Computed values

When chalcopyrite silver selenogallate ([110] axis strained by +2.4%, remaining dimensions unchanged) is calculated with GW (G₀W₀@HSE06), the computed minimum vertical band gap is 1.643 eV. As measured, unstrained AgGaSe2 (I-42d) has a band gap of 1.76 eV (single crystal, 295 K, optical absorption edge). When cubic La3Au3Bi4 in I-43d, No. 220 is calculated with HSE06, the computed minimum vertical band gap is 0.782 eV. When FrAgS in Cmcm is calculated with DD-r2SCANH, the computed minimum vertical band gap is 3.614 eV. When trigonal GaSF in P3m1, No. 156 (2 GPa) is calculated with QSGW, the computed minimum vertical band gap is 6.215 eV. When SrPbHf2O6 in Imm2 (on the lattice of BaPbHf2O6) is calculated with RS-DDH+SOC, the computed minimum vertical band gap is 5.133 eV. We ran TPSSh on MgZn3STe3 in Amm2 (+2% uniaxial strain along [100]) and found that its computed minimum vertical band gap is 1.276 eV. We ran r²SCAN on B2Br3I3 in Pm (at 6 GPa) and found that its computed minimum vertical band gap is 2.801 eV. We ran r²SCAN on rhombohedral CsLaIn2I6 in R3, No. 146 (+1.6% biaxial strain parallel to (0001), zero out-of-plane strain) and found that its computed minimum vertical band gap is 2.524 eV.